{"formula": "Gd₂ZnSi₂", "sg": "No. 127", "xc": "r2SCAN meta-GGA", "largest local moment [μ_B]": 7.13, "magnetisation μ0M [T]": 0.00, "spin polarization ratio at the Fermi energy (absolute value) [%]": 0.0, "energy by which FM order is favored over the best competing order [meV per magnetic atom]": -21.9}
{"formula": "Na2BaWO5", "sg": "Ama2", "xc": "r2SCAN meta-GGA", "magnetization M [μB/atom]": 0.0}
{"formula": "Ba₃Sc₂O₅Te", "sg": "No. 123", "xc": "r2SCAN meta-GGA", "crystal density [g/cm³]": 5.62, "cohesive energy [eV atom⁻¹]": 6.00}
{"formula": "SrLa4Ti4O15", "sg": "P321", "measured": "SrLa4Ti4O15 (phase not stated): static permittivity = 43.8 (ceramic, at 4.15 GHz)", "xc": "DFT (PBEsol)", "static dielectric constant": 80}
{"formula": "Al₃Si₃O₃N₅", "sg": "No. 174", "measured": "Al3Si3O3N5 (β, P63/m): density = 3.08 g/cm³ (calculated from lattice parameters)", "xc": "r2SCAN meta-GGA", "crystal density [g/cm³]": 3.04, "decomposition energy (negative if stable) [meV atom⁻¹]": 126, "cohesive energy [eV atom⁻¹]": 6.02}
{"formula": "Zr₂Zn₃Ga₃", "sg": "No. 69", "xc": "r2SCAN meta-GGA", "ρ(300 K) for 8 nm × 8 nm wire from r2SCAN [μΩ·cm]": 30.6}
{"formula": "Mg₂PtO₄", "sg": "No. 74", "case": "temperature: 300", "xc": "r2SCAN meta-GGA", "lattice thermal conductivity along the most conductive direction at 300 K (BTE, r2SCAN) [W m⁻¹ K⁻¹]": 68.04, "κ_lat along the lowest-conductivity axis (T = 300 K, r²SCAN) [W m⁻¹ K⁻¹]": 30.87, "lattice thermal conductivity anisotropy κ_max/κ_min at 300 K (r2SCAN)": 2.2, "mean κ_lat at 300 K with no phonon–isotope scattering (r2SCAN phonon BTE) [W m⁻¹ K⁻¹]": 44.25, "r2SCAN average phonon linewidth-to-frequency ratio at 300 K [%]": 0.6, "proportion of κL due to wave-like phonon tunnelling at 300 K (Boltzmann equation, r2SCAN) [%]": 1}
{"formula": "V3CAs", "sg": "Cmcm", "measured": "volume = 12.21 Å³/atom (diffraction)", "xc": "DFT (PBE)", "average volume per atom [A^3/atom]": 12}
{"formula": "Re₃P₇", "sg": "No. 229", "xc": "r2SCAN meta-GGA", "formation energy per atom [eV atom⁻¹]": -0.3}
{"formula": "MnRuAs", "sg": "No. 194", "measured": "MnRuAs (P-62m): saturation moment per atom = 1.32 μB (powder, saturation magnetization)", "xc": "r2SCAN meta-GGA", "magnetization M [μB/atom]": 1.2}
{"formula": "Rb₂LiAlSb₂", "sg": "No. 115", "xc": "DFT (PBE)", "average volume per atom [A^3/atom]": 32}
{"formula": "NaCdP", "sg": "No. 62", "xc": "r2SCAN meta-GGA", "me* [mₑ]": 0.10}
{"formula": "Hf2N2Te", "sg": "I4/mmm", "xc": "HSE06 hybrid DFT", "computed band gap Eg [eV]": 0.2}
{"formula": "NbW₂CN₂", "sg": "No. 187", "xc": "r2SCAN meta-GGA", "lowest zone-center optical phonon frequency (negative if imaginary) [cm-1]": 140.4, "basal-plane resistivity due to electron-phonon scattering at 300 K [μΩ·cm]": 16.43, "300 K lattice-scattering resistivity along c [μΩ·cm]": 19.77, "electron-phonon coupling strength λ": 0.417, "average distance an electron travels between collisions at 300 K [nm]": 8.442}
{"formula": "AgYTe₂", "sg": "No. 156", "xc": "r²SCAN+rVV10", "conduction-band density of states effective mass [mₑ]": 1.98, "m*e along the lightest axis [mₑ]": 0.56, "m*e along the heaviest axis [mₑ]": 1.24, "vertical energy gap from the conduction band edge to the next band up [eV]": 1.60, "m*_DOS,h [mₑ]": 1.37, "minimum eigenvalue of the hole effective-mass tensor [mₑ]": 0.34}
{"formula": "MgTiIr₂Sb₂", "sg": "No. 115", "xc": "r2SCAN meta-GGA", "formation energy per atom [eV atom⁻¹]": -0.7}
{"formula": "CaC₂-I", "sg": "No. 139", "measured": "formation enthalpy = -62.7 kJ/mol (298 K)", "xc": "PBEsol+D3", "remark": "doubtful: it includes the strain energy of another functional's geometry", "formation energy per atom [eV atom⁻¹]": 0.1}
{"formula": "LiBaLuS₃", "sg": "No. 63", "xc": "r2SCAN meta-GGA", "computed band gap Eg [eV]": 2.2}
{"formula": "Mo₄SeTe₇", "sg": "No. 6", "case": "neutral tellurium monovacancy (VTe) (site 7 of 7), 24-atom cell, chemical potentials of the pure elements", "xc": "rev-vdW-DF2", "E_form [eV]": 2.9}
{"formula": "TlB₆", "sg": "No. 221", "xc": "DFT (PBEsol)", "logarithmically averaged phonon energy ħω_log [meV]": 29.9, "intrinsic London penetration depth [nm]": 53, "ξ_clean [nm]": 92, "superconducting gap variation over the Fermi surface [%]": 61, "λ × mean-squared phonon energy [meV²]": 2160}
{"formula": "rhombohedral KNbO3", "sg": "R3m", "case": "at 2 GPa", "xc": "WC", "me* [mₑ]": 0.60}
{"formula": "epsilon-TiH₂", "sg": "No. 139", "measured": "volume = 7.25 Å³/atom (diffraction)", "xc": "r²SCAN+rVV10", "average volume per atom [A^3/atom]": 7}
{"formula": "B2 TiOs", "sg": "No. 221", "measured": "a = 3.07 Å (CsCl type)", "xc": "DFT (PBEsol)", "crystal density [g/cm³]": 13.78, "average nearest-neighbor distance [Å]": 2.651, "unit cell dimension a [Å]": 3.061, "avg. NN distance at the Ti site (8 neighbors) [Å]": 2.651}
{"formula": "CaPbZr₂O₆", "sg": "No. 25", "xc": "DFT-LDA", "computed Eg^dir [eV]": 3.268}